Computed values

* rhombohedral BaPd(CO<sub>3</sub>)<sub>2</sub> [R-3]: r2SCAN (remark: the magnetic order is undecided) largest atomic moment 1.36 μB, magnetisation 0.17 T, lead of parallel spins over the best other order 0.0 meV per magnetic atom
* Cs2Hg6Te7 [P42nm]: HSE06 calculated least direct gap 0.85 eV
* AgSH [P212121]: r2SCAN formation energy -0.14 eV per atom
* trigonal SrGaSiH [P3m1]: PBEsol bulk modulus 55 GPa
* rock-salt lithium iodide, +2% uniaxial strain along [001], other dimensions held: PBEsol energy relative to the unstrained cell 1.146 meV/atom, uniaxial stress, positive in tension 0.771 GPa
* rock-salt NaCl, +1.5% biaxial strain in the (001) plane, other dimensions held: r2SCAN energy relative to the unstrained cell 1.198 meV/atom, mean in-plane stress, positive in tension 1.005 GPa
* orthorhombic CsAuO<sub>2</sub> [Cmcm]: r2SCAN shear modulus 12 GPa, Young's modulus 31 GPa
* TaReCoGe [F-43m]: r2SCAN density 14.44 g/cm³, energy above competing phases 244 meV/atom, cohesive energy 6.09 eV/atom, states at Fermi level 0.41 per eV per atom
* cubic NaBeAs [F-43m]: HSEsol magnetic moment 0.00 μB per atom
* trigonal TaTiMo [P3m1], on the lattice of TaWMo: PBEsol (remark: doubtful) mean Fermi velocity 3.178 10⁵ m/s
* ordered Ge<sub>0.5</sub>Sn<sub>0.5</sub>Se<sub>2</sub>, sheet: PET-OMAD-S (machine-learned potential) lowest optical phonon at the zone centre (negative if imaginary) 62.98 cm⁻¹
* wurtzite indium monoarsenide [P6<sub>3</sub>mc]: PET-OMAD-S (machine-learned potential) volume 28.3 Å³ per atom; vs experimental value: InAs (F-43m): volume = 27.79 Å³/atom (diffraction)
* rhombohedral Tl<sub>4</sub>SnTeBr<sub>4</sub> [R3m]: r2SCAN+rVV10 density 6.51 g/cm³, cohesive energy 2.88 eV/atom
* monoclinic CaFeSi<sub>2</sub>O<sub>6</sub> [C2/c]: PBE volume 11.5 Å³ per atom; vs experimental value: volume = 11.25 Å³/atom (diffraction)
* B1 carborundum: PBEsol density of states within about 0.2 eV of the Fermi level 0.139 states/eV per atom, energy relative to the P3m1 structure 656.0 meV/atom
* tetragonal Ca<sub>2</sub>AgAl<sub>7</sub> [P4mm]: PBEsol magnetic moment 0.00 μB per atom
* ScHfF7 [P42mc], element: F, temperature: 800, vacancies: 0: PET-MAD, by classical dynamics log10 of F's ionic conductivity (or its upper limit) at 800 K in the perfect crystal, in dynamics under a universal potential -0.93 S/cm
* hexagonal columbium carbide [P-6m2], on the lattice of NbN: r2SCAN calculated band gap 0.00 eV; vs experimental value: unstrained NbC (NaCl type, Fm-3m): band gap = 0 eV (a metal, no gap)
* trigonal Tl<sub>2</sub>Ca<sub>2</sub>SnS<sub>4</sub> [P-3m1]: r2SCAN+rVV10 density 5.25 g/cm³, energy above competing phases 53 meV/atom, cohesive energy 4.08 eV/atom
* AlB2-type hafnium diboride: PBE volume 9.9 Å³ per atom; vs experimental value: volume = 9.90 Å³/atom (diffraction)
* zinc-blende gallium monoarsenide, +2.4% uniaxial strain along [110], other dimensions held: bond-order (force field) lowest optical phonon at the zone centre (negative if imaginary) 296.1 cm⁻¹
* monoclinic TiSiN<sub>2</sub>O [P2<sub>1</sub>]: SevenNet-l3i5 (machine-learned potential) elastic Debye temperature 541.1 K
* monoclinic SrBiAlO<sub>4</sub> [Cm]: r2SCAN, of the electrons alone, at long wavelengths refractive index 2.190, birefringence 0.092
* monoclinic SrCa<sub>2</sub>C<sub>3</sub>S [P2<sub>1</sub>]: BEEF-vdW density 3.00 g/cm³
* monoclinic SrBiF<sub>7</sub> [C2/c]: r2SCAN density 5.08 g/cm³, cohesive energy 3.92 eV/atom
* monoclinic HfO(TeO<sub>3</sub>) [P2<sub>1</sub>/c]: r2SCAN+D4 formation energy -2.45 eV per atom
* GaTeI [P-3m1]: r2SCAN+D4 volume 35.3 Å³ per atom
* Mn6NiZnSn [P3m1]: r2SCAN density 7.11 g/cm³, energy above competing phases 49 meV/atom, cohesive energy 3.26 eV/atom, states at Fermi level 0.52 per eV per atom
* tetragonal dipotassium tetrabromopalladate [P4/mmm], +3% uniaxial strain along [001]: WC (remark: doubtful) hole mass (harmonic mean over directions) 3.622 m_e
* tetragonal NdRhPdP<sub>2</sub> [P4/nmm]: r2SCAN volume 17.0 Å³ per atom
* hexagonal Th<sub>7</sub>Te<sub>12</sub> [P-6]: r2SCAN+rVV10 density 8.86 g/cm³, cohesive energy 5.41 eV/atom, states at Fermi level 0.30 per eV per atom
* (AsCl3)(AsOCl3) [Cm]: r2SCAN+rVV10 volume 30.1 Å³ per atom